DFT results

r2SCAN meta-GGA predicts that Ge7Si (P-4m2) (+2% [100] uniaxial strain) has a lowest optical phonon at the zone centre (negative if imaginary) of 75.85 cm⁻¹.

DFT (PBEsol) gives Cu2SiTe3 (Imm2) a volume of 25.4 Å³ per atom.

r2SCAN with spin–orbit coupling predicts that wurtzite CdSe (P63mc) (remark: The undoped crystal's own electrons and holes change the coefficient by 10 μV/K or more up to 10¹⁸ per cm³ at 900 K, and the second set's often at heavier doping and lower temperature too. Those values hang on the gap, and on giving electrons and holes the same relaxation time. r2SCAN usually makes a gap too narrow. HSE06 gives these bands a gap of 1.45 eV) has a undoped Seebeck coefficient (600 K) of -696 μV/K and a undoped Seebeck coefficient (900 K) of -462 μV/K.

r2SCAN meta-GGA predicts that Al4GaPt3Y2 (P-4m2) has a mean Bader basin volume (Y) of 15.8 Å³, a mean Bader basin volume (Pt) of 33.6 Å³, a mean Bader basin volume (Ga) of 21.3 Å³ and a mean Bader basin volume (Al) of 7.6 Å³.

r2SCAN meta-GGA predicts that a neutral Cu interstitial in In3Ga5P2As6 (P1) (32-atom cell, from the pure elements) (remark: doubtful) has a formation energy of 1.88 eV.

r2SCAN+U predicts that AlFeNa2O4 (Pc) has a bulk modulus of 82 GPa.

r2SCAN shifted to the HSE06 gap gives BaIn2O4 (P21/m) a refractive index at long wavelengths of 1.93, an electronic permittivity of 3.72, a refractive index at 589 nm of 1.97, a birefringence at long wavelengths of 0.026, a birefringence at 589 nm of 0.029 and a Abbe number of 31.

r2SCAN meta-GGA predicts that a (201) slab of Pt3CaP (P4/nmm) (P termination above Pt) has a surface energy of 1.01 J/m².

MS2 predicts that SbSeI (Pnma) has a formation energy of -0.31 eV per atom. Experimentally, it has a formation enthalpy of -77.31 kJ/mol (powder, 298 K, electromotive force).

r2SCAN+rVV10 gives tetragonal CdZnTe2(100) [zincblende (110)] with a tetragonal ZnF2(100) overlayer, fit 3 a work of separation of 0.400 J/m², a shortest distance across of 1.92 Å and an interface dipole of 0.698 eV.

r2SCAN with HSE06 band edges predicts that Sr on the Ag site (Sr_Ag) in AgYSe2 (P212121) has a transition level above valence band (+1/0) of 2.00 eV and a transition level below conduction band (+1/0) of 0.05 eV.

r2SCAN+rVV10 gives NH8LiP2O8 (P21/c) a mean electron effective mass of 0.53 electron masses.

HSE06 hybrid DFT predicts that LiCl2F8 (C2/c) has a computed gap of one spin of 5.86 eV.

r2SCAN meta-GGA predicts that CuYP (P-6m2) has a mean Bader charge (Y) of 1.73 e, a mean Bader charge (Cu) of -0.42 e and a mean Bader charge (P) of -1.32 e.

HSE12 gives Zr3HfSTe7 (P3m1) a density of states within about 0.4 eV of the Fermi level of 0.119 states/eV per atom.

HSE06 hybrid DFT gives a pair made of a vacancy on the O sublattice and N on the O site (V_O–N_O) in alpha-Al2O3 (remark: at or just beyond a band edge in HSE06) a transition level above valence band (-1/-3) of 8.23 eV and a transition level below conduction band (-1/-3) of -0.12 eV.